Simulation summary

Within PET-OMAD-S (machine-learned potential), ordered Li2Se0.75S0.25 [Pm-3m] is found to have an average linear thermal expansion coefficient at 300 K of 28.89 ×10⁻⁶ K⁻¹, a macroscopic Grüneisen parameter at 300 K of 1.398, a constant-pressure heat capacity (Cp) at 300 K of 67.20 J/(mol K) and a S_298.15 of 72.72 J/(mol K).
In experiments on NaBr (Fm-3m), the linear thermal expansion coefficient is 43 10⁻⁶/K (NaCl type), the Grüneisen parameter is 1.65 (NaCl structure, from thermal data), the heat capacity is 50.8 J/(mol K) (275.63 K) and the standard entropy is 86.82 J/(mol K) (B1, 298 K). NaCl-type NaBr was studied in DFT (PBEsol), where its average linear thermal expansion coefficient at 300 K equals 38.38 ×10⁻⁶ K⁻¹, its macroscopic Grüneisen parameter at 300 K equals 1.628, its constant-pressure heat capacity (Cp) at 300 K equals 51.28 J/(mol K) and its S_298.15 equals 85.90 J/(mol K).
In experiments on NaF (Fm-3m), the linear thermal expansion coefficient is 32.2 10⁻⁶/K (powder, 303 K, X-ray diffraction), the Grüneisen parameter is 1.514 (rock salt, single crystal, 295 K, from expansion, bulk modulus and heat capacity), the heat capacity is 46.8 J/(mol K) (298 K) and the standard entropy is 12.3 cal/(mol K) (298 K). Within DFT (PBE), rock-salt NaF [Fm-3m] is found to have an average linear thermal expansion coefficient at 300 K of 33.62 ×10⁻⁶ K⁻¹, a macroscopic Grüneisen parameter at 300 K of 1.571, a constant-pressure heat capacity (Cp) at 300 K of 47.76 J/(mol K) and a S_298.15 of 53.54 J/(mol K).
B1 SrTe was studied in PET-OMAD-S (machine-learned potential), where its average linear thermal expansion coefficient at 300 K equals 14.00 ×10⁻⁶ K⁻¹, its macroscopic Grüneisen parameter at 300 K equals 1.228, its constant-pressure heat capacity (Cp) at 300 K equals 49.70 J/(mol K) and its S_298.15 equals 92.10 J/(mol K).
Within DFT (PBEsol), chalcopyrite AlCuS2 is found to have an average linear thermal expansion coefficient at 300 K of 6.307 ×10⁻⁶ K⁻¹, a macroscopic Grüneisen parameter at 300 K of 0.853, a constant-pressure heat capacity (Cp) at 300 K of 86.84 J/(mol K) and a S_298.15 of 107.00 J/(mol K).
In the lab, CdS (P63mc) shows a Grüneisen parameter of 0.49 (298 K), a heat capacity of 47.3 J/(mol K) (298 K) and a standard entropy of 74 J/(mol K) (298 K). In the lab, CdS (wurtzite, P63mc) shows a linear thermal expansion coefficient of 4 10⁻⁶/K. Within DFT (PBEsol), zinc-blende CdS is found to have an average linear thermal expansion coefficient at 300 K of 3.629 ×10⁻⁶ K⁻¹, a macroscopic Grüneisen parameter at 300 K of 0.432, a constant-pressure heat capacity (Cp) at 300 K of 46.36 J/(mol K) and a S_298.15 of 72.80 J/(mol K).
In the lab, AlF3 (R-3c) shows a heat capacity of 17.96 cal/(mol K) (298 K) and a standard entropy of 66.4 J/(mol K) (hexagonal, 298 K). alpha-AlF3 was studied in PET-OMAD-S (machine-learned potential), where its average linear thermal expansion coefficient at 300 K equals 22.73 ×10⁻⁶ K⁻¹, its linear thermal expansivity normal to the c-axis at 300 K equals 32.67 ×10⁻⁶ K⁻¹, its linear thermal expansivity along c at 300 K equals 2.848 ×10⁻⁶ K⁻¹, its macroscopic Grüneisen parameter at 300 K equals 0.737, its constant-pressure heat capacity (Cp) at 300 K equals 76.60 J/(mol K) and its S_298.15 equals 70.12 J/(mol K).
Experiment gives TaB2 (P6/mmm) a linear thermal expansion coefficient of 8.2 10⁻⁶/K (300 to 1300 K), a heat capacity of 48.12 J/(mol K) (298.15 K) and a standard entropy of 44.4 J/(mol K) (298 K). AlB2-type TaB2 was studied in PET-OMAD-S (machine-learned potential), where its average linear thermal expansion coefficient at 300 K equals 6.714 ×10⁻⁶ K⁻¹, its macroscopic Grüneisen parameter at 300 K equals 1.745, its constant-pressure heat capacity (Cp) at 300 K equals 50.82 J/(mol K) and its S_298.15 equals 48.57 J/(mol K).
Experimentally, InN (P63mc) has a standard entropy of 10.4 cal/(mol K) (298.15 K). Experimentally, InN (wurtzite, P63mc) has a linear thermal expansion coefficient of 3.8 10⁻⁶/K (298 K) and a heat capacity of 41.8 J/(mol K) (300 K). rock-salt InN [Fm-3m] was studied in PET-OMAD-S (machine-learned potential), where its average linear thermal expansion coefficient at 300 K equals 12.78 ×10⁻⁶ K⁻¹, its macroscopic Grüneisen parameter at 300 K equals 2.347, its constant-pressure heat capacity (Cp) at 300 K equals 43.72 J/(mol K) and its S_298.15 equals 48.22 J/(mol K).
Within DFT (PBEsol), In3BP4 [P-43m] is found to have an average linear thermal expansion coefficient at 300 K of 4.931 ×10⁻⁶ K⁻¹, a macroscopic Grüneisen parameter at 300 K of 0.723, a constant-pressure heat capacity (Cp) at 300 K of 172.08 J/(mol K), a S_298.15 of 218.40 J/(mol K) and a signed birefringence (nε − nω) of 0.000.
Within PET-OMAD-S (machine-learned potential), rock-salt LaAs [Fm-3m] is found to have an average linear thermal expansion coefficient at 300 K of 12.42 ×10⁻⁶ K⁻¹, a macroscopic Grüneisen parameter at 300 K of 1.997, a constant-pressure heat capacity (Cp) at 300 K of 49.92 J/(mol K) and a S_298.15 of 90.00 J/(mol K).
Measurements on CsI (Pm-3m) find a linear thermal expansion coefficient of 48.6 10⁻⁶/K (traces of 0.01% Na, 0.05% Rb), a Grüneisen parameter of 1.94, a heat capacity of 52.8 J/(mol K) (298.15 K, evaluated compilation) and a standard entropy of 122.2 J/(mol K) (cubic, 298 K). Within DFT (LDA), CsCl-type CsI [Pm-3m] is found to have an average linear thermal expansion coefficient at 300 K of 38.67 ×10⁻⁶ K⁻¹, a macroscopic Grüneisen parameter at 300 K of 2.055, a constant-pressure heat capacity (Cp) at 300 K of 53.10 J/(mol K) and a S_298.15 of 117.42 J/(mol K).
ordered Rb0.5K0.5MgF3 [Fm-3m] was studied in PET-OMAD-S (machine-learned potential), where its average linear thermal expansion coefficient at 300 K equals 19.02 ×10⁻⁶ K⁻¹, its macroscopic Grüneisen parameter at 300 K equals 1.497, its constant-pressure heat capacity (Cp) at 300 K equals 111.75 J/(mol K) and its S_298.15 equals 127.10 J/(mol K).
Within PET-OMAD-S (machine-learned potential), Mg3ZnSe4 [Cm] is found to have an average linear thermal expansion coefficient at 300 K of 5.146 ×10⁻⁶ K⁻¹, a macroscopic Grüneisen parameter at 300 K of 0.495, a constant-pressure heat capacity (Cp) at 300 K of 186.08 J/(mol K) and a S_298.15 of 281.76 J/(mol K).
Measurements on AlAs (F-43m) find a linear thermal expansion coefficient of 5.2 10⁻⁶/K (sphalerite, 300 to 1100 K, mean, from lattice parameter data), a Grüneisen parameter of 0.66 (high-temperature value, thermal expansion), a heat capacity of 45.8 J/(mol K) (300 K) and a standard entropy of 60.2 J/(mol K) (cubic, 298 K). Within DFT (LDA), zinc-blende AlAs [F-43m] is found to have an average linear thermal expansion coefficient at 300 K of 3.745 ×10⁻⁶ K⁻¹, a macroscopic Grüneisen parameter at 300 K of 0.522, a constant-pressure heat capacity (Cp) at 300 K of 44.06 J/(mol K) and a S_298.15 of 54.80 J/(mol K).
Within DFT (PBEsol), ordered Ta0.25Nb0.75 [Fm-3m] is found to have an average linear thermal expansion coefficient at 300 K of 7.112 ×10⁻⁶ K⁻¹, a macroscopic Grüneisen parameter at 300 K of 1.713, a constant-pressure heat capacity (Cp) at 300 K of 25.16 J/(mol K) and a S_298.15 of 36.94 J/(mol K).